Calculated properties

trigonal NiCuAl (space group P3m1) by PBEsol -> C13 97.02 GPa, C33 306.6 GPa, C44 59.02 GPa, direction-averaged Drude plasma frequency 5.949 eV, in-plane Drude plasma frequency 5.447 eV, free-carrier plasma energy in the c direction 6.844 eV
orthorhombic Na2O2 (space group Immm) by r²SCAN -> shear modulus of elasticity 28 GPa, Young's modulus 71 GPa
monoclinic Tb2Ir2CuAl (space group C2/m) by r²SCAN -> density ρ 12.49 g/cm3, electronic density of states at the Fermi level N(EF) 0.431 per eV per atom
hexagonal NaSnAs (space group P63mc) by HSEsol -> net spin moment 0.00 μB per atom
NbV (space group Pm-3m) by PBE -> N(E) within ~0.4 eV of EF 1.527 states/eV per atom
orthorhombic WRuB (space group Cmcm) by r²SCAN -> theoretical band-gap energy 0.00 eV
cubic Cs2TlCrCl6 (space group Fm-3m) by PBE -> net spin moment 0.00 μB per atom
rhombohedral KPd2Te3 (space group R-3m) by r²SCAN -> density ρ 5.78 g/cm3, energy above the convex hull of competing phases -7 meV per atom, cohesive energy 3.27 eV per atom
trigonal SbGaN2 (space group P3m1) by HSEsol -> theoretical Eg^dir 1.166 eV
cubic NaBiS2 (space group Fd-3m) by r2SCAN+rVV10 -> average electron effective mass 0.36 m_e
ThZnP2 (space group P3m1) by r²SCAN -> volume 23.9 Å³ per atom
monoclinic UO2(SO4) (space group P21/c), (001)-oriented surface by HSE06, with the vacuum from r2SCAN+rVV10 -> surface IP_HSE06 9.50 eV, EA (HSE06, most stable surface) 5.16 eV
trigonal CaBePCl (space group P-3m1) by r²SCAN -> ΔEf -1.53 eV per atom
rhombohedral MgVO3 (space group R3c), double counting: following, kelvin: 600 by PBEsol+DMFT at 600 K, paramagnetic -> gap in the paramagnetic DMFT spectral function 0.0 eV, DMFT mass renormalization 2.7, Sommerfeld coefficient γ per formula unit from DMFT 41.1 mJ/(mol K²), maximum single-axis long-lived local moment of the paramagnetic phase from DMFT 0.8 Bohr magnetons, largest DMFT instantaneous on-site magnetic moment (z component) 1.56 Bohr magnetons
hexagonal Sc2NbSn2B4 (space group P-6m2) by a learned potential, quasi-harmonic to first order, on a structure that the potential relaxed and DFT didn't -> mean linear thermal expansivity at 300 K calculated with a machine-learned force field (MLFF) 8.3 ppm/°C, average coefficient of linear thermal expansion between 300 and 1000 K from a machine-learned interatomic potential 9.6 ppm/°C, average Grüneisen parameter at 300 K from a machine-learning potential 1.46, (∂P/∂T)_V at 300 K from a machine-learned interatomic potential 3.27 MPa/K, linear thermal expansion coefficient along the a axis at 300 K from a machine-learning potential 6.7 ppm/°C, linear thermal expansion coefficient along the b axis at 300 K from a machine-learned potential 6.7 ppm/°C
antiperovskite Ag3SBr by HSE06 -> theoretical direct gap Eg^dir 2.87 eV
cubic CdF2, biaxially strained by +0.8% in the (111) plane by GW (G₀W₀@LDA) -> theoretical band-gap energy 5.58 eV [expt.: unstrained CdF2 (cubic fluorite, Fm-3m): band gap 8.0 eV]
hexagonal Cs2CaScI6 (space group P-6m2) by r2SCAN+rVV10 -> ΔEf -1.69 eV per atom
orthorhombic CdGeO3 (space group C222) by r²SCAN -> volume 16.0 Å³ per atom [expt.: CdGeO3 (C2/c): volume 12.98 Å³/atom (diffraction)]
B2O3 (space group Pbcn), no spin by r²SCAN -> volume 7.5 Å³ per atom [expt.: B2O3 (P3121): volume 9.05 Å³/atom (diffraction)]
double perovskite Ba2ScTaO6, temperature: 300, grain: 20 by Boltzmann equation in r2SCAN -> directionally averaged lattice thermal conductivity κL at 300 K from the r2SCAN phonon BTE 7.53 W/(m K), lattice thermal conductivity along the least conductive direction at 300 K (BTE, r2SCAN) 7.53 W/(m K), κL anisotropy (max/min) at 300 K from the r²SCAN phonon BTE 1.00, r2SCAN BTE mode-averaged phonon linewidth normalized by frequency at 300 K 1.8 %, relative coherence contribution to the lattice thermal conductivity at 300 K (BTE, r2SCAN) 5 %, r2SCAN lattice thermal conductivity at 300 K for a grain size of 20 nm 3.7 W/(m K)
orthorhombic V2O3 (space group Cmc21), transition: Curie by r2SCAN+U fit to orders, Monte Carlo -> Curie temperature from energy mapping 210 K
tetragonal ZrWTi2Ge4 (space group I-4m2) by PBE (remark: doubtful: it includes the strain energy of another functional's geometry) -> ΔEf -0.20 eV per atom
GaBNP (space group Pmm2) by PET-OMat-S (machine-learned potential) (remark: doubtful: it includes the strain energy of another functional's geometry) -> ΔEf 0.45 eV per atom
L10 NiCu (space group P4/mmm) by PBEsol -> compression modulus 205 GPa
cubic Ni6Ga2B (space group Fm-3m) by PBE -> compression modulus 180 GPa
monoclinic Tl2CaZrS4 (space group C2/c) by r²SCAN -> volume 25.1 Å³ per atom
Bi2GeSe4 (space group R-3m) by r2SCAN+rVV10 -> frequency of the lowest-lying optical mode 12 1/cm, highest phonon frequency at Γ with the non-analytical term correction 187 1/cm
orthorhombic AlSeCl (space group Pnma) by DD-RSH-CAM with spin-orbit coupling -> theoretical difference between the lowest direct and fundamental band gaps (E_dir − Eg) in DD-RSH-CAM 0.06 eV
cubic LaY3As4 (space group Pm-3m) by LDA -> volume 24.4 Å³ per atom
orthorhombic RhBC3N3 (space group Imma), NM calculation by r²SCAN -> volume 11.1 Å³ per atom
LiCaScN2 (space group P3m1) by r2SCAN+rVV10 -> maximum electromechanical coupling coefficient k_t² 3.6 %, maximum longitudinal piezoelectric coefficient d33 8.6 pC/N, piezoelectric coefficient e33 along the direction of its maximum 0.87 C m⁻², highest e31,f of a substrate-clamped film 0.77 C m⁻², maximum longitudinal piezoelectric voltage coefficient 68.4 mV m/N, largest ratio of the squared effective piezoelectric coefficient e31,f to the absolute permittivity 4.8 GPa